Q: What does r2SCAN+rVV10 give for FeC4O4 in Ibam (-1% uniaxial strain along [100])?
A: The lattice constant a is 6.548 Å, the lattice constant b is 13.64 Å, the lattice constant c is 5.428 Å, the density is 2.300 g/cm³, the mean distance to the nearest neighbour is 1.222 Å and the shortest distance from O to its first shell of neighbours is 1.151 Å.

Q: What does r2SCAN give for MgPt<sub>2</sub>Zn<sub>3</sub> in Cmmm?
A: The lattice constant a is 5.124 Å, the lattice constant b is 8.882 Å, the lattice constant c is 4.248 Å, the density is 10.49 g/cm³, the mean distance to the nearest neighbour is 2.637 Å and the mean distance from Pt to its 6 nearest neighbours is 2.589 Å.

Task: estimate the HSE06+D3 result for t-Se (+1.5% strain applied along the [1-100] axis).
Answer: lattice constant a 4.618 Å, lattice constant c 4.895 Å, density 4.399 g/cm³, mean distance to the nearest neighbour 2.348 Å, shortest distance from Se to its first shell of neighbours 2.348 Å and longest distance from Se to its first shell of neighbours 2.348 Å
In the lab, unstrained Se (P3121) shows a density of 4.809 g/cm³ (299 K). In the lab, unstrained Se (hexagonal, P3121) shows a = 4.36 Å (298 K).

Q: What does revPBE+D3 give for bertrandite (Be<sub>4</sub>H<sub>2</sub>O<sub>9</sub>Si<sub>2</sub>)?
A: The lattice constant a is 8.663 Å, the lattice constant b is 15.037 Å and the lattice constant c is 4.557 Å.
When it is measured, a = 8.713, b = 15.268, c = 4.568 Å (diffraction, on the paper's own axes).

Q: What does r2SCAN give for GaNiPdSc in F-43m?
A: The lattice constant a is 6.179 Å.

Task: estimate the revPBE+D3 result for Cu<sub>3</sub>KS<sub>2</sub> in C2/m.
Answer: lattice constant a 14.277 Å, lattice constant b 3.792 Å, lattice constant c 8.048 Å and cell angle β 112.90 degrees
In experiments on it, a = 14.773, b = 3.946, c = 8.182 Å (single crystal, X-ray diffraction, on the paper's own axes).

Q: What does r2SCAN give for BHf in P2<sub>1</sub>/m?
A: The lattice constant a is 3.505 Å, the lattice constant b is 3.222 Å, the lattice constant c is 4.895 Å, the density is 12.18 g/cm³, the mean distance to the nearest neighbour is 2.209 Å and the mean distance from Hf to its 7 nearest neighbours is 2.548 Å.
Experimentally, BHf (phase not stated) has a density of 12.8 g/cm³ (specific gravity).

Q: What does r2SCAN give for GeNi<sub>5</sub> in C2/m (+2% biaxial strain parallel to (100))?
A: The lattice constant a is 7.648 Å, the lattice constant b is 3.630 Å, the lattice constant c is 5.054 Å, the density is 9.087 g/cm³, the mean distance to the nearest neighbour is 2.428 Å and the shortest distance from Ni to its first shell of neighbours is 2.418 Å.